Computed values

BaSn₂I₆ (No. 166) was studied in HSE06, where its calculated minimum direct band gap equals 2.56 eV, its calculated energy gap including spin-orbit interaction equals 2.21 eV and its calculated smallest direct gap including spin–orbit coupling (SOC) equals 2.35 eV.

The (101) surface plane of GdCu₂Si₂ (No. 139) (top layer half a plane of Gd, then Cu) was studied in r²SCAN, where its γ_surf equals 1.68 J/m².

Within Boltzmann equation in r2SCAN, with Ga's mass set to 27, GaTaO₄ (gallium tantalate) (No. 12) (temperature: 300, mass of: Ga, mass: 27.0) is found to have an average lattice thermal conductivity at 300 K (BTE, r2SCAN) with the atomic mass of one element changed of 10.55 W/mK, a r2SCAN Boltzmann-transport lattice thermal conductivity κl along the best-conducting direction at 300 K after mass substitution on one element of 13.65 W/mK, a lattice thermal conductivity along the least conductive direction at 300 K (BTE, r2SCAN, one element's atomic mass modified) of 8.31 W/mK, a lattice thermal conductivity anisotropy κ_max/κ_min at 300 K with one element's mass changed (BTE, r2SCAN) of 1.64, a r2SCAN BTE isotope-pure κph at T = 300 K, averaged over directions, with one element assigned a different mass of 10.56 W/mK and a mean phonon Γ/ω at 300 K (r2SCAN BTE, atomic mass of one species altered) of 2.50 %.

Within r²SCAN, ThCr4Al8 (I4/mmm) is found to have a modulus of the chromium nuclear quadrupole coupling e²Qq/h of 9.79 MHz and a highest Cr NQR frequency of 5.21 MHz.

La₆AgZn₃ (No. 11) was studied in r²SCAN, where its DOS at the Fermi level equals 0.95 per eV per atom.

Within r²SCAN, La₂Pt₃As (No. 69) is found to have an average interband contribution to Im(ε) in the 800–2500 nm range of 35.

ilmenite-type magnesium metastannate was studied in r2SCAN+U, scaled to measurement, where its photoluminescence (PL) emission energy of divalent manganese from r2SCAN with a Hubbard U correction equals 1.91 eV.

Within MACE-MPA-0 (machine-learned potential), ordered Al₀.₅In₀.₅Se (No. 123) (superlattice, 1/1 stacking) is found to have an average volume per atom of 23.5 Å³/atom.

AgAl₂O₃Br (No. 8) was studied in HSE12 (remark: without LO-TO splitting), where its ω_max(Γ) equals 903 cm^-1.

In the lab, ErPO4 (I41/amd) shows a thermal conductivity of 12.01 W/(m K) (polycrystal, 98% dense, 293 K, from thermal diffusivity and specific heat). zircon-type erbium phosphate (evaluated at temperature T = 300 K) was studied in r²SCAN, where its lattice thermal conductivity (kL) equals 16 W/mK, its isotopically pure lattice thermal conductivity equals 16 W/mK, its κ_lat (grain size 100 nm) equals 8.6 W/mK, its lattice thermal diffusivity αL equals 6.8 mm²/s, its ρc_v equals 2.36 MJ/(m³ K) and its mode-heat-capacity-weighted average anharmonic linewidth as a percentage of frequency equals 1.1.

BaYOsO₆ (No. 149) was studied in r²SCAN, where its E above hull equals 89 meV per atom, its cohesive energy equals 5.80 eV/atom, its density ρ equals 5.71 g/cm3 and its heat of formation with spin-orbit effects included equals -2.320 eV/atom.

A N self-interstitial (Nᵢ) in Ge₂ON₂ (No. 36) was studied in r2SCAN with HSE06 band edges (remark: further charges may be stable), where its transition level (−/3−) above Ev equals 3.98 eV and its transition level (−/3−) below Ec equals 0.45 eV.